In the lab, ZrC (Fm-3m) shows a linear thermal expansion coefficient of 6.73 10⁻⁶/K (B1), a heat capacity of 37.8 J/(mol K) (B1) and a standard entropy of 7.96 cal/(mol K) (single crystal, 298.15 K). cubic zirconium(IV) carbide (ZrC) was studied in DFT (PBEsol), where its direction-averaged CLTE at 300 K equals 5.448 10⁻⁶/K, its Grüneisen constant γ at 300 K equals 1.581, its constant-pressure heat capacity (Cp) at 300 K equals 37.88 J/(mol K) and its absolute entropy at 298.15 K equals 32.64 J/(mol K).
In experiments on KHF2 (I4/mcm), the heat capacity is 18.37 cal/(mol K) (298 K) and the standard entropy is 104.3 J/(mol K) (298 K). Within PET-OMAD-S (machine-learned potential), α-potassium acid fluoride (KHF2) in No. 140 (remark: doubtful) is found to have a direction-averaged CLTE at 300 K of 43.90 10⁻⁶/K, a linear thermal expansion coefficient perpendicular to the c axis at 300 K of 43.68 10⁻⁶/K, a CTE ∥ c at 300 K of 44.32 10⁻⁶/K, a Grüneisen constant γ at 300 K of 1.665, a constant-pressure heat capacity (Cp) at 300 K of 74.96 J/(mol K) and an absolute entropy at 298.15 K of 105.32 J/(mol K).
Within PET-OMAD-S (machine-learned potential), CaPb3Se4 in Pm-3m is found to have a direction-averaged CLTE at 300 K of 18.59 10⁻⁶/K, a Grüneisen constant γ at 300 K of 1.833, a constant-pressure heat capacity (Cp) at 300 K of 201.76 J/(mol K) and an absolute entropy at 298.15 K of 384.48 J/(mol K).
ordered Zn0.75Cd0.25S in No. 215 was studied in PET-OMAD-S (machine-learned potential), where its direction-averaged CLTE at 300 K equals 5.989 10⁻⁶/K, its Grüneisen constant γ at 300 K equals 0.699, its constant-pressure heat capacity (Cp) at 300 K equals 45.56 J/(mol K) and its absolute entropy at 298.15 K equals 62.16 J/(mol K).
Measurements on TaC (Fm-3m) find a linear thermal expansion coefficient of 6.3 10⁻⁶/K (mean), a heat capacity of 8.76 cal/(mol K) (298.15 K, low-temperature calorimetry) and a standard entropy of 10.1 cal/(mol K) (S(298.15 K) - S(0 K)). Within DFT (PBEsol), rocksalt tantalum(IV) carbide (TaC) in No. 225 is found to have a direction-averaged CLTE at 300 K of 5.414 10⁻⁶/K, a Grüneisen constant γ at 300 K of 2.007, a constant-pressure heat capacity (Cp) at 300 K of 37.40 J/(mol K) and an absolute entropy at 298.15 K of 41.78 J/(mol K).
Measurements on AlN (P63mc) find a standard entropy of 4.804 cal/(mol K) (single crystal, 298.15 K, low-temperature calorimetry). Measurements on AlN (wurtzite, P63mc) find a linear thermal expansion coefficient of 4.3 10⁻⁶/K (ceramic, 293 to 473 K, hot-pressed) and a heat capacity of 30 J/(mol K) (300 K). Within PET-OMAD-S (machine-learned potential), aluminium nitride (AlN) in No. 216 is found to have a direction-averaged CLTE at 300 K of 3.205 10⁻⁶/K, a Grüneisen constant γ at 300 K of 0.766, a constant-pressure heat capacity (Cp) at 300 K of 30.90 J/(mol K) and an absolute entropy at 298.15 K of 21.14 J/(mol K).
Within PET-OMAD-S (machine-learned potential), rocksalt yttrium monoselenide (YSe) is found to have a direction-averaged CLTE at 300 K of 9.133 10⁻⁶/K, a Grüneisen constant γ at 300 K of 1.226, a constant-pressure heat capacity (Cp) at 300 K of 48.22 J/(mol K) and an absolute entropy at 298.15 K of 73.90 J/(mol K).
Experiment gives GaAs (F-43m) a linear thermal expansion coefficient of 5.7 10⁻⁶/K (rounded guide value), a Grüneisen parameter of 0.75 (high-temperature value, thermal expansion), a heat capacity of 50.6 J/(mol K) (zincblende, 300 K) and a standard entropy of 64.2 J/(mol K) (298 K). Within DFT (PBEsol), gallium monoarsenide (GaAs) is found to have a direction-averaged CLTE at 300 K of 6.057 10⁻⁶/K, a Grüneisen constant γ at 300 K of 0.743, a constant-pressure heat capacity (Cp) at 300 K of 46.68 J/(mol K) and an absolute entropy at 298.15 K of 66.20 J/(mol K).
In the lab, MgTiO3 (R-3) shows a linear thermal expansion coefficient of 9.2 10⁻⁶/K (313 to 673 K, commercial dielectric ceramic grade), a heat capacity of 91.88 J/(mol K) (298 K) and a standard entropy of 74.6 J/(mol K) (geikelite, 298.15 K). geikielite (MgTiO3) in R-3 was studied in PET-OMAD-S (machine-learned potential), where its direction-averaged CLTE at 300 K equals 8.728 10⁻⁶/K, its Grüneisen constant γ at 300 K equals 1.438, its constant-pressure heat capacity (Cp) at 300 K equals 93.70 J/(mol K) and its absolute entropy at 298.15 K equals 76.45 J/(mol K).
Within DFT (PBEsol), Al2PN in P-4m2 is found to have a direction-averaged CLTE at 300 K of 3.770 10⁻⁶/K, a Grüneisen constant γ at 300 K of 0.658, a constant-pressure heat capacity (Cp) at 300 K of 76.12 J/(mol K) and an absolute entropy at 298.15 K of 67.68 J/(mol K).
In the lab, CaS (Fm-3m) shows a linear thermal expansion coefficient of 14.7 10⁻⁶/K (273 to 1123 K), a heat capacity of 47.4 J/(mol K) (300 K) and a standard entropy of 13.5 cal/(mol K) (crystalline solid, 298.15 K, low-temperature calorimetry). Within DFT-LDA, rocksalt calcium monosulfide (CaS) is found to have a direction-averaged CLTE at 300 K of 12.40 10⁻⁶/K, a Grüneisen constant γ at 300 K of 1.435, a constant-pressure heat capacity (Cp) at 300 K of 46.40 J/(mol K) and an absolute entropy at 298.15 K of 53.84 J/(mol K).
La4PSe3 in No. 221 was studied in PET-OMAD-S (machine-learned potential), where its direction-averaged CLTE at 300 K equals 11.42 10⁻⁶/K, its Grüneisen constant γ at 300 K equals 1.754, its constant-pressure heat capacity (Cp) at 300 K equals 196.32 J/(mol K) and its absolute entropy at 298.15 K equals 320.48 J/(mol K).
When AgCl (Fm-3m) at ambient pressure is measured, the linear thermal expansion coefficient is 30 10⁻⁶/K (293 to 333 K) and the heat capacity is 51.6 J/(mol K) (300 K). When AgCl (chlorargyrite, Fm-3m) at ambient pressure is measured, the standard entropy is 96.23 J/(mol K) (298.15 K). When AgCl (rock salt, Fm-3m) at ambient pressure is measured, the Grüneisen parameter is 2.08 (300 K). rock-salt AgCl in Fm-3m (at 6 GPa) was studied in DFT (PBEsol), where its direction-averaged CLTE at 300 K equals 13.52 10⁻⁶/K, its Grüneisen constant γ at 300 K equals 1.643, its constant-pressure heat capacity (Cp) at 300 K equals 49.06 J/(mol K) and its absolute entropy at 298.15 K equals 87.14 J/(mol K).
Measurements on Ag3Al (P4332) find a heat capacity of 100 J/(mol K) (290 to 373 K, mean over 17-100 C). Measurements on Ag3Al (cubic) find a linear thermal expansion coefficient of 21.1 10⁻⁶/K (298 K). Ag3Al in No. 221 was studied in PET-OMAD-S (machine-learned potential), where its direction-averaged CLTE at 300 K equals 22.99 10⁻⁶/K, its Grüneisen constant γ at 300 K equals 2.980, its constant-pressure heat capacity (Cp) at 300 K equals 102.00 J/(mol K) and its absolute entropy at 298.15 K equals 158.88 J/(mol K).
Cs4H3F in No. 221 was studied in DFT (PBEsol) (remark: doubtful), where its direction-averaged CLTE at 300 K equals 44.39 10⁻⁶/K, its Grüneisen constant γ at 300 K equals 1.494, its constant-pressure heat capacity (Cp) at 300 K equals 175.60 J/(mol K) and its absolute entropy at 298.15 K equals 313.04 J/(mol K).
Measurements on CuZn (Pm-3m) find a heat capacity of 49.2 J/(mol K) (298 K). CuZn in No. 166 was studied in DFT (PBEsol), where its direction-averaged CLTE at 300 K equals 19.00 10⁻⁶/K, its Grüneisen constant γ at 300 K equals 2.414, its constant-pressure heat capacity (Cp) at 300 K equals 49.88 J/(mol K) and its absolute entropy at 298.15 K equals 73.96 J/(mol K).
Within DFT (PBEsol), ordered Zn0.25Cd0.75Se in No. 8 is found to have a direction-averaged CLTE at 300 K of 3.962 10⁻⁶/K, a Grüneisen constant γ at 300 K of 0.432, a constant-pressure heat capacity (Cp) at 300 K of 48.04 J/(mol K) and an absolute entropy at 298.15 K of 83.76 J/(mol K).
In experiments on Ca (Fm-3m) at ambient pressure, the linear thermal expansion coefficient is 22.5 10⁻⁶/K (298 K) and the Grüneisen parameter is 1.2. In experiments on Ca (fcc, Fm-3m) at ambient pressure, the heat capacity is 25 J/(mol K) (298 K). fcc calcium metal (Ca) in No. 225 (at 6 GPa) was studied in DFT (PBEsol) (remark: doubtful: the smearing may have much effect on the result), where its direction-averaged CLTE at 300 K equals 8.039 10⁻⁶/K, its Grüneisen constant γ at 300 K equals 0.667 and its constant-pressure heat capacity (Cp) at 300 K equals 24.73 J/(mol K).
Experiment gives NaH (Fm-3m) a linear thermal expansion coefficient of 64 10⁻⁶/K (300 to 673 K), a heat capacity of 36.4 J/(mol K) (298.15 K, evaluated compilation) and a standard entropy of 40 J/(mol K) (298.15 K, evaluated compilation). B1 sodium hydride (NaH) was studied in DFT (PBE) (remark: doubtful), where its direction-averaged CLTE at 300 K equals 37.47 10⁻⁶/K, its Grüneisen constant γ at 300 K equals 1.288, its constant-pressure heat capacity (Cp) at 300 K equals 36.14 J/(mol K) and its absolute entropy at 298.15 K equals 38.96 J/(mol K).
When Al (Fm-3m) at ambient pressure is measured, the Grüneisen parameter is 2.1 (from cV/beta extrapolated to 0 K). When Al (face-centered cubic, Fm-3m) at ambient pressure is measured, the linear thermal expansion coefficient is 23.9 10⁻⁶/K. When Al (fcc, Fm-3m) at ambient pressure is measured, the heat capacity is 24.3 J/(mol K) (298 K) and the standard entropy is 28.3 J/(mol K) (298 K). Within DFT (PBEsol), aluminium (Al) (at 10 GPa) is found to have a direction-averaged CLTE at 300 K of 11.81 10⁻⁶/K, a Grüneisen constant γ at 300 K of 1.766, a constant-pressure heat capacity (Cp) at 300 K of 22.51 J/(mol K) and an absolute entropy at 298.15 K of 22.71 J/(mol K).
Within DFT (PBEsol), RhPd3 in No. 221 is found to have a direction-averaged CLTE at 300 K of 9.732 10⁻⁶/K, a Grüneisen constant γ at 300 K of 2.268, a constant-pressure heat capacity (Cp) at 300 K of 101.80 J/(mol K) and an absolute entropy at 298.15 K of 138.88 J/(mol K).
Experimentally, Cu (Fm-3m) at ambient pressure has a Grüneisen parameter of 1.92 (298 K), a heat capacity of 24.3 J/(mol K) (OFHC copper) and a standard entropy of 33.3 J/(mol K) (from free-energy function at 298.15 K). Experimentally, Cu (fcc, Fm-3m) at ambient pressure has a linear thermal expansion coefficient of 16.5 10⁻⁶/K (298 K). copper (Cu) (at 6 GPa) was studied in DFT (PBEsol), where its direction-averaged CLTE at 300 K equals 11.74 10⁻⁶/K, its Grüneisen constant γ at 300 K equals 1.935, its constant-pressure heat capacity (Cp) at 300 K equals 23.91 J/(mol K) and its absolute entropy at 298.15 K equals 29.88 J/(mol K).
Measurements on CsI (CsCl structure, Pm-3m) find a Grüneisen parameter of 2.01 (high-temperature limit). Measurements on CsI (CsCl type, Pm-3m) find a heat capacity of 51.52 J/(mol K). Measurements on CsI (Pm-3m) find a linear thermal expansion coefficient of 48.6 10⁻⁶/K (300 K). Measurements on CsI (cubic, Pm-3m) find a standard entropy of 123 J/(mol K). Within DFT (PBEsol), caesium iodide (CsI) in No. 225 is found to have a direction-averaged CLTE at 300 K of 40.57 10⁻⁶/K, a Grüneisen constant γ at 300 K of 1.658, a constant-pressure heat capacity (Cp) at 300 K of 52.64 J/(mol K) and an absolute entropy at 298.15 K of 126.20 J/(mol K).
Ba2NBr in No. 12 was studied in DFT (PBEsol), where its direction-averaged CLTE at 300 K equals 16.66 10⁻⁶/K, its Grüneisen constant γ at 300 K equals 1.527, its constant-pressure heat capacity (Cp) at 300 K equals 98.44 J/(mol K) and its absolute entropy at 298.15 K equals 176.16 J/(mol K).